Simulation summary

Task: estimate the a hybrid's calculation of manganese's light (HSE06 ΔSCF on r2SCAN+U's structure, scaled to measurement) result for Mg3(BO3)2 in Pnnm.
Answer: energy of Mn²⁺'s emission 1.83 eV

Task: estimate the a hybrid's calculation of manganese's light (HSE06 ΔSCF on r2SCAN+U's structure, scaled to measurement) result for orthorhombic BeZnO2 in No. 33.
Answer: energy of Mn²⁺'s emission 2.236 eV

Task: estimate the a hybrid's calculation of manganese's light (HSE06 ΔSCF on r2SCAN+U's structure, scaled to measurement) result for monoclinic TaCa2K3O6 in No. 12.
Answer: energy of Mn²⁺'s emission 1.93 eV

Task: estimate the a hybrid's calculation of manganese's light (HSE06 ΔSCF on r2SCAN+U's structure, scaled to measurement) result for Zn3WN4 in Pmn21.
Answer: energy of Mn²⁺'s emission 2.069 eV